Within DFT-PBEsol, AlSb (space group F-43m) (+1.5% isotropic strain within the (110) plane) (remark: doubtful) is found to have a static dielectric constant κ of 13.7. Measurements on unstrained AlSb (F-43m) find a static permittivity of 11 (300 K).

Within DFT-PBEsol, BiInS3 (space group P21/m) (+1.6% equibiaxial strain in (010), other strain components zero) is found to have a static dielectric constant κ of 37.4.

ordered Ca0.25Sr0.75S (space group P4/mmm) (+1.5% isotropic strain within the (100) plane) was studied in DFT-PBEsol, where its static dielectric constant κ equals 13.0.

Cd2MgSeTe2 (space group Cm) was studied in DFT-PBEsol (remark: doubtful), where its static dielectric constant κ equals 10.2.

Lu2BiSbO6 (space group R3) (-1% biaxial strain in the (0001) plane) was studied in DFT-PBEsol, where its static dielectric constant κ equals 18.1.

Ca2CoSi2O7 (space group P-421m) was studied in r2SCAN+U and HSE06, where its static dielectric constant κ equals 11.2. Measurements on it find a static permittivity of 9 (along c, two-terminal capacitance at 1 MHz).

BaSr2CaO4 (space group Cmmm) (-2.4% equibiaxial strain in (001), other strain components zero) was studied in DFT-r2SCAN, where its static dielectric constant κ equals 18.3.

Li2MgPbSe3S (space group P1) was studied in DFT-r2SCAN, where its static dielectric constant κ equals 8.9.

Within DFT-r2SCAN, AgZnPO4 (space group P21/c) is found to have a static dielectric constant κ of 6.9.

YMg2SbO6 (space group R3) was studied in DFT-PBEsol, where its static dielectric constant κ equals 12.4.

Within r2SCAN+U and HSE06, Sr2WMoO6 (space group P21/c) is found to have a static dielectric constant κ of 19.3.

Within r2SCAN+U and HSE06, Ba2CrSbO6 (space group Fm-3m) is found to have a static dielectric constant κ of 16.8.

Within DFT-r2SCAN, α-PbO2-type SnO2 (space group Pbcn) is found to have a static dielectric constant κ of 11.6. Measurements on SnO2 (cassiterite, P42/mnm) find a static permittivity of 14 (natural mineral, dielectric-liquid separation method).

Fe3Al2Si3O12 garnet was studied in r2SCAN+U, with HSE06's ε∞, where its static dielectric constant κ equals 13.0.

Within r2SCAN and r2SCAN+rVV10, monoclinic SiAs (space group C2/m) is found to have a static dielectric constant κ of 10.1.

Within r2SCAN and r2SCAN+rVV10, MgCd2Se2S (space group Cmc21) is found to have a static dielectric constant κ of 8.3.